C18H14N2O4 [P-1, #2] was studied in r2SCAN+rVV10, where its calculated band gap equals 3.30 eV. Cd(NH3)2Cl2 [C2/m, #12] was studied in r2SCAN+rVV10, where its calculated band gap equals 4.15 eV. RbIn(SeO4)2 [R-3] was studied in HSE06 hybrid DFT, where its calculated band gap equals 4.99 eV. Within HSE06 hybrid DFT, Ge2SnF8 [C2/m] is found to have a calculated band gap of 4.68 eV. Within AM05, Y3InO [Pm-3m] is found to have a calculated band gap of 0.00 eV. An isolated sheet of MgTe [R-3m, #166] (thickness 1 layer) was studied in r2SCAN+D4, where its calculated band gap equals 3.46 eV. As measured, bulk MgTe (F-43m) has a band gap of 3.6 eV. Within r2SCAN meta-GGA, Rb2TlInO4 [P2/m, #10] (+2% equibiaxial strain in (010), other strain components zero) is found to have a calculated band gap of 1.54 eV. Within HSEsol, Al5AsSb4 [R3m, #160] (6 GPa) is found to have a calculated band gap of 1.30 eV.